Computed values

r2SCAN meta-GGA run on YbZn2Ga2 (space group I4/mmm) finished: mass per unit volume = 8.10 g/cm3, energy above the convex hull of competing phases = -17 meV/atom, crystal binding energy relative to isolated atoms = 2.58 eV per atom, N(E_F) = 0.47 per eV per atom
HSE06 hybrid DFT run on HgCdSbBr (space group Pmma) finished: calculated min. direct gap = 1.89 eV
r2SCAN meta-GGA run on B8 BaO finished: total (electronic + ionic) dielectric constant = 23 [measured: BaO (rocksalt, Fm-3m): static permittivity = 34]
r2SCAN meta-GGA run on YNi4B4 (space group P42/nmc) finished: net magnetization = 0.0 μB/atom
DFT (PBE) run on PtCu3 (space group P-6m2) finished: enthalpy of formation = -0.1 eV per atom [measured: PtCu3 (Pm-3m): formation enthalpy = -43.2 kJ/mol, or -0.112 eV per atom]
HSE06 hybrid DFT run on Cs2SnI2Br4 (space group Imm2) finished: calculated electronic band gap = 1.4 eV [measured: Cs2SnI2Br4 (alloy, Fm-3m): band gap = 1.63 eV (film, from diffuse reflectance spectra)]
r2SCAN meta-GGA run on Cs2LiTlF6 (space group Fm-3m) finished: total (electronic + ionic) dielectric constant = 12
AM05 run on wurtzite AlN, -2.25% isotropic strain within the (0001) plane finished: harmonic average of the effective mass of holes over crystal directions = 0.844 m_e, E_strain = 15.66 meV/atom, mean in-plane stress (negative in compression) = -11.07 GPa
DFT (PBEsol) run on AgSn3 (space group P-6m2) (remark: without LO-TO splitting) finished: highest phonon wavenumber at q = 0 (without LO–TO splitting) = 129 cm⁻¹
PBE0@PBE run on SrAlSiH (space group P3m1), -2.25% biaxial strain in (0001), no Poisson relaxation finished: calculated electronic band gap = 1.7 eV [measured: unstrained SrAlSiH (P3m1): band gap = 0.63 eV (powder, optical absorption)]
DFT-LDA run on RhO2 (space group P42/mnm) finished: lowest q = 0 optical phonon frequency ν_opt (minus sign if imaginary) = 126.7 cm⁻¹
DFT (PBE) run on Be2(BO3)Br (space group R32) finished: mass per unit volume = 2.71 g/cm3, energy above the convex hull of competing phases = -65 meV/atom, crystal binding energy relative to isolated atoms = 5.80 eV per atom
r²SCAN+rVV10 run on Ca4Ni3C8 (space group R-3m), no spin finished: enthalpy of formation = 0.1 eV per atom
DFT (PBEsol) run on LuScS2 (space group Pmmn) finished: ω_log = 14.1 meV, λ_L (clean limit) = 40 nm, superconducting coherence length in the clean limit = 110 nm, relative spread of the superconducting gap Δ_k across the Fermi surface = 61 %, λ⟨ω²⟩ = 264 meV²
DFT (PBE) run on LuSbO3 (space group R-3) finished: enthalpy of formation = -2.4 eV per atom
r²SCAN+rVV10 run on Rb2PdSb2 (space group Cmcm) finished: mass per unit volume = 4.99 g/cm3, energy above the convex hull of competing phases = -36 meV/atom, crystal binding energy relative to isolated atoms = 2.91 eV per atom
r2SCAN meta-GGA run on SmSF (space group P4/nmm) finished: enthalpy of formation = -3.4 eV per atom
r²SCAN+D4 run on HgI2 (space group Pna21) finished: calculated min. direct gap = 1.85 eV [measured: HgI2 (red tetragonal, P42/nmc): band gap = 2.1 eV (300 K)]
r2SCAN meta-GGA run on TaOs (space group Pm-3m) finished: net magnetization = 0.0 μB/atom
GW (G₀W₀@PBE) run on zincblende AlAs, uniaxial [111] strain of +1.5% finished: calculated minimum direct band gap = 2.570 eV [measured: unstrained AlAs (zincblende, F-43m): smallest direct gap = 3.0 eV]
r2SCAN meta-GGA run on YRhTe (space group Pnma) finished: modulus of elasticity in shear = 36 GPa, modulus of elasticity = 97 GPa
DFT (PBEsol) run on inverse perovskite Sr3NSb finished: lowest q = 0 optical phonon frequency ν_opt (minus sign if imaginary) = 74.26 cm⁻¹, orientation-averaged phonon thermal conductivity at 300 K = 2.461 W/m·K, κ_l,avg (300 K, no isotope scattering) = 2.467 W/m·K
r²SCAN+rVV10 run on CuTeCl (space group P4122) finished: bulk modulus B = 27 GPa
DFT (PBE) run on Eu2VO4 (space group I4/mmm) finished: max. atomic moment = 6.42 μB, μ_0M = 1.56 T, spin polarization ratio at the Fermi energy (absolute value) = 70 %
DFT (PBEsol) run on LiMnPO4 (space group I-4), (100) surface, 7.2 Å film finished: net magnetization = 0.7 μB/atom
DFT (PBEsol) run on Si2ON2 (space group Cmc21) finished: enthalpy of formation = -1.7 eV per atom [measured: formation enthalpy = -887.5 kJ/mol (sinoite, 298.15 K)]
r²SCAN, for the best-conducting or the mean polarisation run on ScHfTi2N4 (space group R3m) (remark: above a zero of ε1 at 2.25 eV that is too damped to count) finished: lowest plasmon energy ħω_p (highest-conductivity or averaged polarization) = 14.98 eV
r²SCANh run on Li4AuCl5 (space group C2/m) finished: calculated electronic band gap = 3.6 eV
DFT (PBEsol) run on ordered Hg0.5Cd0.5S (space group P63mc), (10-10) slab, slab thickness = 3.6 Å finished: surface electron affinity χ = 4.4 eV
r²SCAN+rVV10 run on LaAuGa2 (space group Cmcm), spin polarization neglected finished: volume per atom = 21 Å^3/atom
DFT (PBE) run on CsCl-type PdMg (space group Pm-3m) finished: bulk modulus B = 96 GPa
r²SCAN+U run on YCoO3 (space group R-3c), spin polarization neglected finished: calculated min. direct gap = 1.79 eV